Q: What does HSEsol give for AlCdInP4Si (No. 7)?
A: The formation energy is -0.4 eV per atom.

Task: estimate the r2SCAN result for MgGa2S4 (magnesium thiogallate) (No. 121).
Answer: Ga 4s orbital occupancy per atom 1.0, occupied Ga 4s band centre relative to the VBM -7.34 eV, Ga 4p orbital occupancy per atom 1.7, S 3p orbital occupancy per atom 4.8 and occupied S 3p band centre relative to the VBM -2.15 eV

Q: What does r2SCAN+U give for the point defect Vac_V⁰ in orthorhombic CaO3V (V-rich)?
A: The net moment change is 3 μB.

Task: estimate the r2SCAN result for B2Ta2V (No. 127).
Answer: EFG tensor eigenvalue Vzz for Ta 4.41 ×10²¹ V/m², Ta quadrupolar asymmetry parameter ηQ 0.05, unsigned quadrupole coupling constant (QCC) of Ta 338 MHz, max. NQR freq. (Ta) 72.5 MHz, EFG tensor eigenvalue Vzz for V 0.32 ×10²¹ V/m² and V quadrupolar asymmetry parameter ηQ 0.00

Q: What does r2SCAN+rVV10 give for Au3Br2Cs6H (No. 12)?
A: The average Cs Bader charge is 0.79 e, the average Au Bader charge is -0.78 e, the average H Bader charge is -0.77 e and the average Br Bader charge is -0.83 e.

Q: What does r2SCAN+U give for O12P4V (No. 4)?
A: The μ0M is 0.047 T.

Q: What does PET-MAD-S 1.6 (machine-learned potential) give for AlLaPt4Zn2 (No. 166)?
A: The cell volume per atom is 17 Å³/atom.

Q: What does r2SCAN+rVV10 give for hydrochlorothiazide form I (C7H8ClN3O4S2)?
A: The formation energy is -0.3 eV per atom.

As measured, Cu3N (cubic anti-ReO3, Pm-3m) has a highest zone-centre phonon of 629.1 cm⁻¹ (film, FTIR reflectivity and transmissivity).
Q: What does PBEsol give for Cu3N (P6322) (remark: without LO-TO splitting)?
A: The highest optical phonon frequency at Γ is 523 cm⁻¹.

Q: What does r2SCAN give for N2Nb3 (No. 167)?
A: The formation energy is -1.1 eV per atom.

Q: What does r2SCAN give for the (110) surface of Ru2MnGe (Fm-3m)?
A: The work function Φ is 4.6 eV.

Task: estimate the HSE06 result for Br2Ca2S (No. 166).
Answer: calculated direct band gap 5.37 eV and calculated SOC-corrected band gap 4.53 eV

Q: What does r2SCAN give for Cs4NiO4 (No. 12)?
A: The formation energy is -1.2 eV per atom.

Q: What does LDA give for AlAsGa3Sb3 (No. 156) (-3% uniaxial strain along [11-20], other dimensions held)?
A: The electronic density of states near the Fermi level (within about 0.2 eV) is 0.035 states/eV per atom, the elastic strain energy is 8.363 meV/atom and the uniaxial stress σ (positive in tension) is -3.496 GPa.

Task: estimate the HSE06 result for Ag2PbCdF8 (I-4m2).
Answer: calculated direct band gap 0.81 eV, calculated SOC-corrected band gap 0.74 eV and calculated smallest direct gap including spin–orbit coupling (SOC) 0.74 eV

Q: What does r2SCAN give for Ge2Mo2NbSi4 (No. 42)?
A: The formation energy is -0.3 eV per atom.

Q: What does r2SCAN give for NdP3O9·3H2O (P-6)?
A: The elastic stiffness C11 is 68.3 GPa, the elastic stiffness C12 is 8.0 GPa, the elastic stiffness C13 is 41.4 GPa, the elastic stiffness C33 is 151 GPa and the elastic stiffness C44 is 12.7 GPa.

Task: estimate the r2SCAN result for the (101) surface plane of GeMg6Sb (No. 129).
Answer: work function Φ 3.4 eV

Task: estimate the r2SCAN+rVV10 result for glassy 43.9In2O3-28.8MgO-27.3ZnO (mol%) (remark: a learned potential made the glass; this method failed its lab check; its conductivities tend to be low).
Answer: Allen–Feldman κ at 600 K 0.864 W/m·K

Task: estimate the r2SCAN+rVV10 result for the (010) surface of Ca3Bi2O (Cmcm) (ending in Ca over Bi).
Answer: outward relaxation of surface Ca atoms relative to the slab center -0.19 Å

As measured, unstrained CaO (Fm-3m) has a volume of 13.94 Å³/atom (298 K, diffraction).
Q: What does PBEsol give for CaO (calcium oxide) (+1.2% uniaxial strain along [110])?
A: The cell volume per atom is 14 Å³/atom.

Task: estimate the r2SCAN+DMFT at 600 K result for GaO4Ru (No. 65) (double counting: following, bands: r2scan, kelvin: 600).
Answer: share of the density of states projected onto magnetic ions at the poorer gap edge in dynamical mean-field theory (0 if there is no gap or a wide band sets it) 51 %

Q: What does r2SCAN give for the (0001) surface plane of shandite-type Pb2Pd3Se2 (outermost layer half a plane of Pb, subsurface Se)?
A: The outward relaxation of surface Pb atoms relative to the slab center is -0.24 Å.

Q: What does HSE06 give for a random alloy of In5.25Ga1.75Te10 (R32)?
A: The calculated SOC-corrected band gap is 1.70 eV, the calculated direct band gap is 1.79 eV and the calculated bowing parameter b of the energy gap is -0.06 eV.